According to r2SCAN, rhombohedral RbGeH3 (space group R3m) has a magnetization M of 0.00 μB/atom.
At the r2SCAN level, monoclinic SrHf2S4 (space group P2/m) shows a minimum ħω_p over polarizations of 1.58 eV, a solar-weighted absorptance of a planar surface of 58 %, a localised surface plasmon Q factor (−ε_1/ε_2) for 633 nm light of 0.00, a 633 nm reflectivity of 14 %, a visible light transmittance of a film 10 nm thick of 80 % and a ΔR between polarizations at 633 nm of 26 points.
At the PBEsol level, orthorhombic LuSBr (space group Pmmn) shows a calculated direct band gap of 2.595 eV.
According to vdW-DF-C09, Ta5MoN6 (space group P-6m2) (-1.2% biaxial strain in the (0001) plane) has an average volume per atom of 10.4 Å3/atom.
According to PBE+D3, rocksalt NaF (space group Fm-3m) (-1% uniaxial strain along [111]) has an E_strained − E_unstrained of 0.232 meV atom⁻¹ and an axial stress under uniaxial loading (tensile positive) of -0.574 GPa.
At the Boltzmann equation in PET-MAD, on a structure that the potential relaxed and DFT didn't level, LiReN2 (space group P63/mmc) (temperature: 300) shows a coherence fraction κ_C/κ_L at 300 K (MLIP, BTE) of 0.0 %, a relative weight of the four-phonon channel in the scattering of phonons that carry heat, from MLIP-based Boltzmann transport at 300 K of 8 % and a mean free path above which phonons carry half of the heat at 300 K (Boltzmann transport, machine-learned potential) of 44.6 nm.
According to r2SCAN, triclinic Ra2YGaTe5 (space group P-1) has an average volume per atom of 38.0 Å3/atom.
According to WC, tetragonal RuCuAl2 (space group P4/mmm) (remark: doubtful: it includes the strain energy of another functional's geometry) has a ΔE_f of -0.50 eV atom⁻¹.
At the r2SCAN level, tetragonal HfTiCN (space group P4/mmm) shows a ΔE_f of -1.53 eV atom⁻¹.
At the r2SCAN, from the Fermi surface level, ThPd (space group Cmcm) shows an average unscreened plasma frequency of 4.26 eV.
At the r2SCAN level, Sc2CrNbN4 (space group P63/mmc) shows a maximum magnetic moment on an individual atom of 2.35 μ_B, a saturation magnetization of 0.00 T, an abs(P(E_F)) of 0.0 % and an energy advantage of parallel spin alignment over the best alternative arrangement of -87 meV per magnetic atom.
At the HSE06 level, rhombohedral Tl2Lu3AsSe4 (space group R-3m) shows a calculated bandgap of 0.89 eV.
According to PBEsol, hexagonal NiAl3 (space group P-6m2) has an average volume per atom of 14.2 Å3/atom.
According to HSE06, trigonal InGeTe3 (space group P-31m) has a calculated smallest valence-to-conduction band separation at the same k-point of 1.30 eV.
At the PBE level, cubic Sr4SO3 (space group Pm-3m) shows an average volume per atom of 20.7 Å3/atom.
At the PBEsol level, wurtzite AlN (space group P63mc) (at 10 GPa) shows a lowest optical phonon frequency at Γ (imaginary shown as negative) of 234.9 cm⁻¹, a mean phonon thermal conductivity κ_ph at a temperature of 300 K of 400.0 W/m-K, an in-plane (⊥ c) lattice thermal conductivity at 300 K of 409.9 W/m-K, a lattice thermal conductivity parallel to c (300 K) of 380.3 W/m-K and an average κ_L at 300 K (isotopically pure) of 400.6 W/m-K. Measurements on AlN (2H, P63mc) at ambient pressure find a thermal conductivity of 2.85 W/(cm K). Measurements on AlN (P63mc) at ambient pressure find a thermal conductivity of 250 W/(m K) (ceramic). Measurements on AlN (wurtzite, P63mc) at ambient pressure find a thermal conductivity of 260 W/(m K).
At the WC level, trigonal AgCuGe2 (space group P-3m1) (on the lattice of AgCuSn2) shows an electronic density of states near the Fermi level (within about 0.2 eV) of 0.395 states/eV per atom and a mean carrier speed at the Fermi energy of 8.158 10⁵ m/s.
At the r2SCAN level, rhombohedral KRuF6 (space group R-3) shows an average volume per atom of 14.5 Å3/atom.
At the PBE level, FeF4 (space group I41md) shows a magnetization M of 0.00 μB/atom.
At the PBEsol level, trigonal InAl2P2As (space group P3m1) shows a lowest optical phonon frequency at Γ (imaginary shown as negative) of 54.19 cm⁻¹, a mean phonon thermal conductivity κ_ph at a temperature of 300 K of 20.76 W/m-K, an in-plane (⊥ c) lattice thermal conductivity at 300 K of 24.59 W/m-K, a lattice thermal conductivity parallel to c (300 K) of 13.12 W/m-K and an average κ_L at 300 K (isotopically pure) of 20.79 W/m-K.
At the r2SCAN level, hexagonal Zr5Bi3As (space group P63/mcm) shows a magnetization M of 0.00 μB/atom.
At the r2SCAN level, half-Heusler MnPdSb (space group F-43m) shows a maximum magnetic moment on an individual atom of 4.13 μ_B, a saturation magnetization of 0.78 T, an abs(P(E_F)) of 29 % and an energy advantage of parallel spin alignment over the best alternative arrangement of 58 meV per magnetic atom. When it is measured, the ordered moment is 3.95 μB (half-Heusler, for Mn, spin moment only, XMCD sum rules) and the saturation moment per atom is 1.32 μB (C1b).
At the r2SCAN+D3 level, demicheleite-(Br) (BiSBr) shows a ΔE_f of -0.65 eV atom⁻¹. Experimentally, it has a formation enthalpy of -168 kJ/mol, or -0.581 eV per atom (at 298 K, from decomposition pressures).
At the r2SCAN0 level, a Sn(Al) center (site 2 of 3) in rhombohedral GaAl3O6 (space group R3) (16.7% Sn) (remark: doubtful) shows a net spin magnetisation per cell of 0.979 μ_B.